Simulation summary

formula & symmetry & case & method & remark & result & experiment \\
\hline
CuPd$_{2}$Ni$_{3}$ & C2/m & - & r2SCAN & - & copper electric field gradient (V$_{zz}$) 1.80 ×10²¹ V/m²; asymmetry parameter of the electric field gradient at Cu 0.59; magnitude of C$_{Q}$(Cu) 9.58 MHz; highest ν$_{NQR}$(Cu) 5.06 MHz & - \\
SnAg$_{2}$BaSeS$_{3}$ & P1 & - & HSE06 with spin–orbit coupling & - & electrical conductivity per relaxation time σ/τ of the undoped material at 600 K 2.1e-05 ×10¹⁸ per Ω m s; electrical conductivity per relaxation time σ/τ of the undoped material at 900 K 0.0019 ×10¹⁸ per Ω m s & - \\
Bi$_{3}$Ga$_{3}$Au$_{4}$ & P3m1 & under biaxial strain of +1% in the (0001) plane & MACE-MPA-0 (machine-learned potential) & - & strain energy per atom 0.644 meV atom⁻¹; avg. in-plane stress (+ = tension) 0.437 GPa & - \\
SnZnHfMg & Pmmm & - & r2SCAN & - & PDOS(E$_{F}$) of hafnium 5d orbitals per eV per atom of Hf 0.84; PDOS(E$_{F}$) of zinc 3d orbitals per eV per atom of Zn 0.011; PDOS(E$_{F}$) of tin 5s orbitals per eV per atom of Sn 0.033; PDOS(E$_{F}$) of tin 5p orbitals per eV per atom of Sn 0.22 & - \\
Zn$_{4}$Ni$_{2}$Y$_{3}$ & C2/m & - & r2SCAN & - & absorption cross section per unit volume of a small sphere in water from 400 to 700 nm 25 μm²/μm³; absorption cross section per unit volume of a small sphere in water from 700 to 1350 nm 4.8 μm²/μm³ & - \\
Co$_{2}$SrBaO$_{6}$ & P$\bar{6}$m2 & - & r2SCAN+U & - & effective DOS N$_{v}$ (T = 300 K) 1.8e+20 per cm³; ΔE to next VB (same spin) 0.26 eV; energy separation between the spin-up and spin-down valence-band maxima 0.25 eV & - \\
Y$_{2}$LaS$_{4}$ & Cmcm & - & r2SCAN & - & lanthanum electric field gradient (V$_{zz}$) 13.4 ×10²¹ V/m²; asymmetry parameter of the electric field gradient at La 0.89; magnitude of C$_{Q}$(La) 66.8 MHz; highest ν$_{NQR}$(La) 13.1 MHz; yttrium electric field gradient (V$_{zz}$) -0.84 ×10²¹ V/m²; asymmetry parameter of the electric field gradient at Y 0.13 & - \\
SrInP & Pnma & - & r2SCAN+rVV10 & - & solar-weighted absorptance of an optically thick sample 63 %; light transmittance τ$_{v}$ of a 10 nm layer 31 %; width of the hyperbolic region 0.00 eV; avg. Im ε$_{inter}$ for λ from 800 to 2500 nm 6.3 & - \\
α-GaCuO$_{2}$ & - & - & HSE06 & - & computed lowest direct bandgap 3.82 eV & GaCuO2 (Pna21): band gap 1.47 eV (powder, diffuse reflectance absorption edge) \\
YScZn4 & F-43m & - & r2SCAN & - & spectral position of the reflectivity minimum 440 nm; reflectivity at the bottom of the spectral dip 35 % & - \\
non-crystalline O$_{0.4545}$Hf$_{0.1818}$Si$_{0.1818}$N$_{0.1818}$ & - & N$_\text{i}$ & HSE06 & this method failed its lab check in oxides; a learned potential made the glass & standard deviation of the thermodynamic transition level ε(+1/0) with respect to the VBM, over sites 0.47 eV; standard deviation of the thermodynamic transition level ε(0/-1) with respect to the VBM, over sites 0.69 eV; standard deviation of the thermodynamic transition level ε(-2/-3) with respect to the VBM, over sites 0.45 eV; standard deviation of the thermodynamic transition level ε(+1/-1) with respect to the VBM, over sites 0.49 eV; standard deviation of the thermodynamic transition level ε(0/-2) with respect to the VBM, over sites 0.26 eV; standard deviation of the thermodynamic transition level ε(-1/-3) with respect to the VBM, over sites 0.52 eV & - \\
Fm-3m Ag(111) on C2/m AlNbO4(110) & - & - & r2SCAN+rVV10 & this method failed a lab check: work of separation & interface separation energy 0.735 J m⁻² & - \\